Computed values

PBEsol+DMFT predicts that the La-Fe-Ag compound La₅FeAg₂ [Pbam] has a γ of 23.248 mJ/(mol K²).

DFT-PBEsol gives Sc2RuNi [Fm-3m] a lowest optical phonon frequency at Γ (imaginary shown as negative) of 160.5 cm^-1, a mean coefficient of linear thermal expansion at T = 300 K of 9.376 ppm/K, a Grüneisen parameter at 300 K of 1.562, a Cp at 300 K of 95.52 J/(mol K) and a S at 298.15 K of 122.20 J/(mol K).

DFT-r2SCAN gives Ba8Sn2P [C2/m] a distance to the convex hull of 65 meV per atom, an E_coh of 3.02 eV per atom, a DOS(EF) of 0.39 per eV per atom, an unenhanced Sommerfeld coefficient γ of 10.1 mJ/(mol K²), a ρ of 4.65 g/cm³ and a heat of formation with spin-orbit effects included of -0.639 eV per atom.

DFT-r2SCAN predicts that Fe6CoPt12 [R-3] has a distance to the convex hull of 51 meV per atom, an E_coh of 5.57 eV per atom, a DOS(EF) of 0.69 per eV per atom, an unenhanced Sommerfeld coefficient γ of 31.0 mJ/(mol K²), a ρ of 16.64 g/cm³ and a heat of formation with spin-orbit effects included of -0.240 eV per atom.

PBEsol+DMFT predicts that the (11-20) surface of RuCo3 [P-6m2] (5.1 Å film) has a γ of 109.32 mJ/(mol K²).

PBEsol+DMFT gives W₂VTe₄Se₂ [P3m1] a γ of 20.997 mJ/(mol K²).

DFT-r2SCAN gives the Sr-Mg-In compound Sr₃MgIn [Cmcm] a distance to the convex hull of 45 meV per atom, an E_coh of 2.16 eV per atom, a DOS(EF) of 0.66 per eV per atom, an unenhanced Sommerfeld coefficient γ of 7.80 mJ/(mol K²) and a ρ of 3.44 g/cm³.

Measurements on Al (Fm-3m) find a linear thermal expansion coefficient of 23.8 10⁻⁶/K (fcc, 273 to 373 K), a Grüneisen parameter of 2.17 (fcc), a bulk modulus of 76 GPa (fcc), a heat capacity of 24.2 J/(mol K) (fcc, 273 to 373 K) and a volume of 16.60 Å³/atom (diffraction). first-order quasi-harmonic phonons in HSE06 (with r²SCAN's k-mesh correction) predicts that aluminum (Al) has a HSE06 direction-averaged linear CTE at 300 K of 20.73 ppm/K, a HSE06 Grüneisen parameter γ at 300 K of 2.11, an isochoric temperature derivative of pressure at 300 K from the HSE06 hybrid functional of 4.93 MPa/K, a KR (300 K, HSE06) of 75.5 GPa, a constant-pressure heat capacity Cp at 300 K (HSE06) of 24.0 J/(mol K) and a mean atomic volume at 300 K from the HSE06 hybrid functional with lattice vibrations included of 16.57 Å3/atom.

PBEsol+DMFT predicts that the Cu-Ni-Sn compound Cu₃Ni₃Sn₂ [Pm] has a γ of 10.808 mJ/(mol K²).

DFT-r2SCAN gives the Hf-Ru-In compound Hf₆RuIn₂ [P-62m] a distance to the convex hull of 48 meV per atom, an E_coh of 5.77 eV per atom, a DOS(EF) of 1.00 per eV per atom, an unenhanced Sommerfeld coefficient γ of 21.24 mJ/(mol K²), a ρ of 12.18 g/cm³ and a heat of formation with spin-orbit effects included of -0.305 eV per atom.

DFT-r2SCAN gives the Y-Mg-Pt-Zn compound YMgPt₂Zn₂ [P-3m1] a distance to the convex hull of 7 meV per atom, an E_coh of 4.21 eV per atom, a DOS(EF) of 0.35 per eV per atom, an unenhanced Sommerfeld coefficient γ of 4.92 mJ/(mol K²), a ρ of 9.80 g/cm³ and a heat of formation with spin-orbit effects included of -0.830 eV per atom.

Measurements on YPd3 (Pm-3m) find a Sommerfeld coefficient of 3.48 mJ/(mol K²) (polycrystal, low-temperature specific heat). DFT-r2SCAN gives AuCu3-type YPd₃ a distance to the convex hull of 0.0 meV per atom, an E_coh of 4.99 eV per atom, a DOS(EF) of 0.31 per eV per atom, an unenhanced Sommerfeld coefficient γ of 2.92 mJ/(mol K²) and a ρ of 9.87 g/cm³.

DFT-r2SCAN predicts that the Ni-Zn-Ga compound Ni₄Zn₅Ga [C2/m] has a distance to the convex hull of 59 meV per atom, an E_coh of 3.09 eV per atom, a DOS(EF) of 0.41 per eV per atom, an unenhanced Sommerfeld coefficient γ of 9.6 mJ/(mol K²) and a ρ of 8.05 g/cm³.

PBEsol+DMFT gives Ta2WMn [Fm-3m] a γ of 6.128 mJ/(mol K²).

PBEsol+DMFT predicts that Zr₂V₂CN₃ [Cmmm] has a γ of 16.024 mJ/(mol K²).

PBEsol+DMFT predicts that the silver palladium germanide Ag₄Pd₄Ge [I4/mmm] has a γ of 8.172 mJ/(mol K²).

DFT-r2SCAN predicts that the gadolinium lutetium oxide Gd₅Lu₃O₁₂ [I2₁2₁2₁] has a vibrational contribution to the entropy at 50 K of 36 J/(mol K), a vibrational contribution to the entropy at 100 K of 124 J/(mol K), a vibrational contribution to the entropy at 200 K of 306 J/(mol K), a vibrational contribution to the entropy at 298 K of 458 J/(mol K), a vibrational contribution to the entropy at 600 K of 770 J/(mol K) and a vibrational contribution to the entropy at 1000 K of 1018 J/(mol K).

r²SCAN+rVV10 predicts that amorphous (ZnO)₀.₆₇₅(Ga₂O₃)₀.₃₂₅ (remark: a learned potential made the glass) has a vibrational contribution to the entropy at 300 K of 2.59 k_B per atom and a zero-point vibrational energy (ZPVE) of 64.9 meV per atom.

DFT-r2SCAN predicts that the Mn-Pt-Al compound MnPt₈Al₂ [C2/m] has a distance to the convex hull of 78 meV per atom, an E_coh of 5.70 eV per atom, a DOS(EF) of 0.64 per eV per atom, an unenhanced Sommerfeld coefficient γ of 16.5 mJ/(mol K²), a ρ of 16.91 g/cm³ and a heat of formation with spin-orbit effects included of -0.597 eV per atom.

Experimentally, Bi2O3 (α, P21/c) has a heat capacity of 27.125 cal/(mol K) (298 K). r²SCAN+rVV10, quasi-harmonic to first order, at constant pressure, with the electrons' part, if any predicts that Bi2O3 [Fd-3m] has a r2SCAN isobaric heat capacity at 300 K of 106.0 J/(mol K).

DFT-r2SCAN predicts that the Zr-Ta-Nb compound ZrTa₂Nb [P4/mmm] has a distance to the convex hull of 98 meV per atom, an E_coh of 6.92 eV per atom, a DOS(EF) of 1.37 per eV per atom, an unenhanced Sommerfeld coefficient γ of 12.92 mJ/(mol K²), a ρ of 11.74 g/cm³ and a heat of formation with spin-orbit effects included of 0.090 eV per atom.

DFT-r2SCAN predicts that barylite (BaBe₂Si₂O₇) [Pnma] has a heat capacity at 50 K and constant volume of 26 J/(mol K), a heat capacity at 100 K and constant volume of 65 J/(mol K), a heat capacity at 200 K and constant volume of 132 J/(mol K), a heat capacity at 298 K and constant volume of 182 J/(mol K), a heat capacity at 600 K and constant volume of 256 J/(mol K) and a heat capacity at 1000 K and constant volume of 282 J/(mol K).

DFT-r2SCAN gives TaFe4Sn [F-43m] a distance to the convex hull of 21 meV per atom, an E_coh of 5.00 eV per atom, a DOS(EF) of 0.24 per eV per atom, an unenhanced Sommerfeld coefficient γ of 3.36 mJ/(mol K²), a ρ of 10.36 g/cm³ and a heat of formation with spin-orbit effects included of -0.020 eV per atom.

PBEsol+DMFT predicts that TiZrCGe [P-6m2] has a γ of 3.508 mJ/(mol K²).